Simulation summary

With r2SCAN+rVV10, we obtain for BiSbS3 [Pnma] a mean phonon frequency (Bi) of 75 cm-1, a mean phonon frequency (Sb) of 100 cm-1 and a mean phonon frequency (S) of 203 cm-1.

Calculations on Ca2Pd3AuAl4 [P-4m2] with r2SCAN yield a resistivity times mean free path along worst axis of 20.9 ×10⁻¹⁶ Ω m².

With MS0, we obtain for Sr3CaZr4O12 [Pm] a median energy of the optical transitions of 8.913 eV.

With r2SCAN, we obtain for Gd2O2Se [P-3m1] (at 300 K) a lattice thermal conductivity within one 100 nm grain (a) of 9.4 W/(m K), a lattice thermal conductivity within one 100 nm grain (b) of 9.4 W/(m K) and a lattice thermal conductivity within one 100 nm grain (c) of 5.6 W/(m K).

Calculations on RaAuSeF [P4/nmm] (on the lattice of RaAuSF) with r2SCAN yield a lowest optical phonon at the zone centre (negative if imaginary) of -57.10 cm⁻¹.

Calculations on a Ca antisite on the Bi site (Ca_Bi) in CaBi6V4O20 [P-1] (2i site, fractional coordinates 0.42, 0.79, 0.07, growth regime where this defect forms most readily) with r2SCAN with HSE06 band edges (remark: further charges may be stable) yield a formation energy with Fermi level at valence band top (charge +1) of 1.81 eV and a formation energy with Fermi level at valence band top (charge -1) of 2.44 eV.

With r2SCAN, we obtain for Na3B6O10Cl [P212121] a shear modulus of 30.7 GPa, a Young's modulus of 74.4 GPa, a Poisson ratio of 0.21, a density of 2.32 g/cm³, a hydrostatic bulk modulus of 37.7 GPa and a universal anisotropy index of 1.8.

With r2SCAN, we obtain for Ru3Pt [P-6m2] an interband ε2 (0.5 eV) of 110, an interband ε2 (0.75 eV) of 98, an interband ε2 (1 eV) of 80, an interband ε2 (1.25 eV) of 69, an interband ε2 (1.5 eV) of 49 and an interband ε2 (2 eV) of 44.

With r2SCAN+rVV10, we obtain for C12H8F12I2N2 [P-1] a nearest neighbours (C–H) of 1.09 Å, a nearest neighbours (C–N) of 1.15 Å, a nearest neighbours (C–F) of 1.34 Å and a nearest neighbours (C–I) of 2.17 Å.

With HSE06, as a correction to r2SCAN+U+rVV10, we obtain for the (11-20) facet of LiNbO3-type MnSnO3 (remark: a learned potential puts a cut that couldn't be used 0.30 J/m² lower) a surface ionisation energy by HSE06 of 6.66 eV and a surface electron affinity by HSE06 at the most stable face of 4.56 eV.

Calculations on C2H6Zn [P21/c] (P = 2 GPa) with PET-OMat-S+D3(BJ) (machine-learned potential) yield a lowest optical phonon at the zone centre (negative if imaginary) of 70.55 cm⁻¹.

With r2SCAN, we obtain for YPdAu [I4mm] an electrons per atom (filled shells, Y 4d) of 2.1, a band centre from the Fermi level (filled shells, Y 4d) of -2.56 eV, an electrons per atom (filled shells, Pd 4d) of 9.4, a band centre from the Fermi level (filled shells, Pd 4d) of -2.55 eV, an electrons per atom (filled shells, Au 5d) of 9.6 and a band centre from the Fermi level (filled shells, Au 5d) of -4.71 eV.

With SCAN0, we obtain for Sb incorporated on the Se sublattice (Sb_Se) (next to 3 Cd and 1 Zn) in Cd2ZnSeTe2 [P3m1] (1 of 6 replaced) (remark: doubtful: a missing or small moment may come from starting with too little spin, or none) a net spin moment of the cell of 0.000 μB and a largest spin moment on one atom of 0.002 μB.

With r2SCAN, we obtain for Ti2CrCo [Fm-3m] a states at the Fermi level of 1.01 per eV per atom.

Calculations on K3Nd2SmSe6 [C2/m] with r2SCAN+rVV10 (remark: 4f levels left out) yield an energy above hull of 0.0 meV/atom and a density of 4.72 g/cm³.

Calculations on (NH4)2H2P2O6 [Pccn] with r2SCAN+rVV10 yield a volume of 9.3 Å³ per atom. Measurements on it find a volume of 9.74 Å³/atom (210 K, diffraction).

Calculations on the (010) facet of LaNbO4 [P21/c] with r2SCAN+rVV10 yield a surface energy of 0.68 J/m².

With r2SCAN, we obtain for Hf2CuGa3 [R-3m] a states at the Fermi level per eV per atom of its element (Hf 5d) of 1.09, a states at the Fermi level per eV per atom of its element (Cu 3d) of 0.15, a states at the Fermi level per eV per atom of its element (Ga 4s) of 0.015 and a states at the Fermi level per eV per atom of its element (Ga 4p) of 0.15.

Calculations on NaPuO2 [C2/c] with r2SCAN yield an energy above hull of 0.0 meV/atom, a cohesive energy of 5.23 eV/atom, a density of 8.32 g/cm³ and a formation energy with spin-orbit coupling of -2.715 eV/atom.

Calculations on Ra2LuCmO6 [Fm-3m] with r2SCAN yield a formation energy with spin-orbit coupling of -3.077 eV/atom and a states at Fermi level with spin-orbit coupling of 0.30 per eV per atom.

Calculations on Ca2Cu4SnSb3 [P-4m2] with r2SCAN yield a states at the Fermi level per eV per atom of its element (Ca 3d) of 0.18, a states at the Fermi level per eV per atom of its element (Cu 3d) of 0.13, a states at the Fermi level per eV per atom of its element (Sn 5s) of 0.14, a states at the Fermi level per eV per atom of its element (Sn 5p) of 0.40, a states at the Fermi level per eV per atom of its element (Sb 5s) of 0.032 and a states at the Fermi level per eV per atom of its element (Sb 5p) of 0.41.

Calculations on PtSi3 [P-3m1] with r2SCAN yield a net magnetic moment of 0.00 μB per atom.

Calculations on Pt6ZnGa8 [R-3] with r2SCAN yield an interband ε2 (3 eV) of 15 and an interband ε2 (5 eV) of 7.5.

With r2SCAN, we obtain for Li3GeF7 [Cm] a hole mass (along [101]) of 29 m_e.